Simulation summary

Ti3KN4 [P3m1] by r2SCAN -> mean atomic volume 11.2 Å³ per atom
Sn3AlSr4 [Pmm2] by r2SCAN -> mean atomic volume 34.5 Å³ per atom
K2Tl3Br5 [C2/m] by r2SCAN+rVV10 -> mean atomic volume 35.3 Å³ per atom
δ-SnAu [P6_3/mmc], +1% uniaxial strain along [1-100] by HSE06 -> mean atomic volume 23.0 Å³ per atom [experimental value: unstrained SnAu (P63/mmc): volume 22.35 Å³/atom (diffraction)]
VGa2I8 [C2/m] by r2SCAN+U+rVV10 -> mean atomic volume 38.4 Å³ per atom
CuHfSc [P4/nmm] by r2SCAN -> mean atomic volume 19.1 Å³ per atom
Pt7Ag4 [C2/m] by r2SCAN -> mean atomic volume 15.9 Å³ per atom
PdRe2Ta5 [P4/mmm] by r2SCAN -> mean atomic volume 16.6 Å³ per atom
Bi4As2Se3 [P-3m1] by r2SCAN -> mean atomic volume 28.9 Å³ per atom
SnLaZn [I4/mmm] by PBEsol -> mean atomic volume 25.4 Å³ per atom
Ni4Zr3Ge2As2 [Immm], no spin by r2SCAN -> mean atomic volume 15.0 Å³ per atom
Ga2ZnGeAsP3 [Cmc2_1] by r2SCAN -> mean atomic volume 20.7 Å³ per atom